Simulation summary

We ran HSE06 on KSbP2S6 (space group No. 4) and found that its calculated band gap is 3.11 eV. Experimentally, it has an optical gap of 2.9 eV (give or take 0.1, at room temperature, by diffuse reflectance, on a powder).

We ran PBE on magnesium chloride (space group No. 58) (spin-paired calculation) and found that its calculated band gap is 4.54 eV. In the lab, MgCl2 (R-3m) shows a band gap of 9.2 eV.